Calculated properties

Experimentally, MgGeO3 (C2/c) has a bulk modulus of 127 GPa (high-clinoenstatite, powder, 298 K, Birch-Murnaghan fit with K' fixed at 4, high-pressure XRD).
Task: estimate the r2SCAN result for clinoenstatite-type magnesium metagermanate.
Answer: bulk modulus K 128 GPa

In experiments on ZnS (F-43m), the bulk modulus is 77.1 GPa.
Task: estimate the PBEsol result for zinc-blende ZnS (space group F4̄3m, No. 216).
Answer: bulk modulus K 79 GPa

Q: What does MACE-MPA-0 (machine-learned potential) give for TaW₃ (space group P4₂/mmc, No. 131)?
A: The bulk modulus K is 258 GPa.

Q: What does PBE+D3(BJ) give for zinc silicon nitride (space group R3m, No. 160)?
A: The bulk modulus K is 180 GPa.

Q: What does EAM (force field) give for Ni₂PdFe₃ (space group C2/m, No. 12)?
A: The bulk modulus K is 148 GPa.

Task: estimate the r2SCAN result for ZnNiFe₄B₄ (space group Pmm2, No. 25).
Answer: bulk modulus K 213 GPa

Q: What does PBEsol give for IrCuAl4 (space group I422)?
A: The bulk modulus K is 138 GPa.

As measured, Os (P63/mmc) has a bulk modulus of 380 GPa (hcp).
Task: estimate the MACE-MPA-0 (machine-learned potential) result for hexagonal close-packed osmium.
Answer: bulk modulus K 432 GPa

Task: estimate the r²SCAN+rVV10 result for ZrHgTeO₆ (space group P4₂nm, No. 102).
Answer: bulk modulus K 179 GPa

Q: What does r2SCAN give for NiZnF₆ (space group R3̄, No. 148)?
A: The bulk modulus K is 48 GPa.

Task: estimate the PET-OMAD-S (machine-learned potential) result for Ag₃LiBr₄ (space group Pm3̄m, No. 221).
Answer: bulk modulus K 44 GPa

Q: What does PBE give for Zn₃La (space group Cmcm, No. 63)?
A: The bulk modulus K is 58 GPa.

Measurements on NbV (alloy, Im-3m) find a bulk modulus of 153.8 GPa (from elastic constants measured by in-situ neutron diffraction).
Q: What does r2SCAN give for NbV (space group Pm-3m)?
A: The bulk modulus K is 179 GPa.

Q: What does PBEsol give for β-strontium bromide (space group Fm3̄m, No. 225)?
A: The bulk modulus K is 32 GPa.

In experiments on ScH2 (Fm-3m), the bulk modulus is 114 GPa.
Q: What does PET-OMat-S (machine-learned potential) give for fluorite-type scandium dihydride (space group Fm3̄m, No. 225)?
A: The bulk modulus K is 94 GPa.

Task: estimate the PBEsol result for K2S (space group Fm-3m).
Answer: bulk modulus K 21 GPa